Formula; Symmetry; Case; lab value; Method; Result
NaMgPO4; I-4; at 20 GPa; -; r2SCAN meta-GGA; lowest zone-center optical phonon frequency (negative if imaginary) 143.6 cm⁻¹
Ga2Al5N7; R3m; -; -; DFT (PBEsol); "lowest zone-center optical phonon frequency (negative if imaginary) 82.82 cm⁻¹; ε∞ (isotropic average) 4.967; lattice thermal conductivity (κxx + κyy + κzz)/3 at 300 K 117.4 W/(m·K); lattice thermal conductivity κ⊥ (normal to c) at 300 K 147.1 W/(m·K); c-axis component of the lattice thermal conductivity tensor at 300 K 57.89 W/(m·K); isotropic average of the lattice thermal conductivity tensor at 300 K in the absence of isotopic disorder 123.6 W/(m·K)"
WPd3; P6_3/mmc, #194; at the lattice parameters of WRh3; -; PET-OMat-S (machine-learned potential); lowest zone-center optical phonon frequency (negative if imaginary) 76.66 cm⁻¹
CsLiS; P-6m2; -; -; PBEsol+D3(BJ); lowest zone-center optical phonon frequency (negative if imaginary) 117.2 cm⁻¹
Sc2O2Se; P-3m1, #164; -; -; vdW-DF3-opt2; lowest zone-center optical phonon frequency (negative if imaginary) 149.5 cm⁻¹
CdHgZn2S4; P-42m; -; -; vdW-DF-cx; lowest zone-center optical phonon frequency (negative if imaginary) 25.07 cm⁻¹
Cs2PbZn2Se3S; Cm; -; -; HSE06 hybrid DFT; lowest zone-center optical phonon frequency (negative if imaginary) 37.04 cm⁻¹
n = 3 Ruddlesden–Popper Sr4Ti3O10; -; -1% equibiaxial strain in (001); unstrained Sr4Ti3O10 (I4/mmm): electronic permittivity = 4.7 (powder, infrared reflectivity fit); r2SCAN meta-GGA; "lowest zone-center optical phonon frequency (negative if imaginary) 76.95 cm⁻¹; ε∞ (isotropic average) 5.097; long-wavelength refractive index n∞ averaged over polarisation directions 2.258; Δn (ne − no) -0.051"
Mg2Cd4S3Se3; P3m1, #156; under biaxial strain of +2% in the (0001) plane, other dimensions fixed; -; DFT (PBEsol); lowest zone-center optical phonon frequency (negative if imaginary) 25.00 cm⁻¹
Pb2GeS2Se; I4/mmm, #139; -; -; PET-MAD-S 1.6 (machine-learned potential); lowest zone-center optical phonon frequency (negative if imaginary) -112.2 cm⁻¹
CH2N4; P1, #1; at 6 GPa; -; r2SCAN+D3(BJ); lowest zone-center optical phonon frequency (negative if imaginary) 152.4 cm⁻¹
YHfCu2; P4/mmm; -; -; DFT (PBEsol); lowest zone-center optical phonon frequency (negative if imaginary) 85.57 cm⁻¹
TlTeS; P1, #1; -; -; r2SCAN meta-GGA; lowest zone-center optical phonon frequency (negative if imaginary) 33.23 cm⁻¹
PdSe2F; C222_1, #20; +2% uniaxial strain parallel to [100]; -; MACE-MPA-0 (machine-learned potential); lowest zone-center optical phonon frequency (negative if imaginary) 40.73 cm⁻¹
ordered SnS0.8Se0.2; R-3m, #166; -; -; PET-OMAD-S (machine-learned potential); lowest zone-center optical phonon frequency (negative if imaginary) 34.51 cm⁻¹
CdZn5Te6; P3m1; -; -; r2SCAN meta-GGA; "lowest zone-center optical phonon frequency (negative if imaginary) 23.58 cm⁻¹; ε∞ (isotropic average) 7.771; long-wavelength refractive index n∞ averaged over polarisation directions 2.788"
MgSc5Ni3Ag3; Imm2, #44; -; -; PET-OMat-S (machine-learned potential); lowest zone-center optical phonon frequency (negative if imaginary) 42.35 cm⁻¹
CuAgCdSiTe4; I-4; -; -; PET-OMat-S (machine-learned potential); lowest zone-center optical phonon frequency (negative if imaginary) 32.64 cm⁻¹
C16H12N8Te2; P-1, #2; -; -; rVV10; lowest zone-center optical phonon frequency (negative if imaginary) 40.52 cm⁻¹
ordered Hg0.8Zn0.2S0.8Te0.2; Imm2, #44; -; -; Stillinger-Weber (force field); lowest zone-center optical phonon frequency (negative if imaginary) 29.56 cm⁻¹
InGa2BP4; R3m, #160; -; -; DFT (PBEsol); lowest zone-center optical phonon frequency (negative if imaginary) 49.42 cm⁻¹
ordered In0.4Al0.6P0.8Sb0.2; R3m, #160; +2% equibiaxial strain in (11-20); -; DFT (PBEsol); lowest zone-center optical phonon frequency (negative if imaginary) 40.54 cm⁻¹
Hf3Ge3N8; R-3m, #166; +3% equibiaxial strain in (11-20); -; r2SCAN meta-GGA; "lowest zone-center optical phonon frequency (negative if imaginary) -30.58 cm⁻¹; ε∞ (isotropic average) 7.935; long-wavelength refractive index n∞ averaged over polarisation directions 2.817"
C49 hafnium digermanide; -; +2% uniaxial strain parallel to [001]; -; MACE-MPA-0 (machine-learned potential); lowest zone-center optical phonon frequency (negative if imaginary) 79.03 cm⁻¹
Cu3Au-type Pt3Cd; -; at the lattice parameters of Pt3In; -; PET-MAD-S 1.6 (machine-learned potential); lowest zone-center optical phonon frequency (negative if imaginary) 107.5 cm⁻¹
InP (indium monophosphide); P4_2/mnm, #136; -; -; DFT-LDA; lowest zone-center optical phonon frequency (negative if imaginary) 12.85 cm⁻¹
KAu2PSe4; I222; at 3 GPa; -; HSE06 hybrid DFT; lowest zone-center optical phonon frequency (negative if imaginary) 14.20 cm⁻¹
TiGe; Cmcm, #63; at the lattice parameters of ZrGe; -; HSE06 hybrid DFT; lowest zone-center optical phonon frequency (negative if imaginary) -57.90 cm⁻¹
Ti2ZrNi4Sb4; I-42m; +1.5% shear strain between [100] and [001]; -; r2SCAN meta-GGA; lowest zone-center optical phonon frequency (negative if imaginary) 103.8 cm⁻¹
Hf2ZrTa3Ti6; Cmmm, #65; at the lattice parameters of Hf2ZrTa3Mn6; -; DFT (PBEsol); lowest zone-center optical phonon frequency (negative if imaginary) 56.72 cm⁻¹
ordered In0.6Ga0.4As; R3m, #160; +1.5% equibiaxial strain in (0001); -; SevenNet-l3i5 (machine-learned potential); lowest zone-center optical phonon frequency (negative if imaginary) 34.67 cm⁻¹
NbIrSi; F-43m, #216; -; -; PET-MAD-S 1.6 (machine-learned potential); lowest zone-center optical phonon frequency (negative if imaginary) 223.2 cm⁻¹